First-principles data

According to r2SCAN, SrO (space group P63/mmc) has a bulk modulus of 92 GPa. Experiment gives SrO (Fm-3m) a bulk modulus of 91.2 GPa.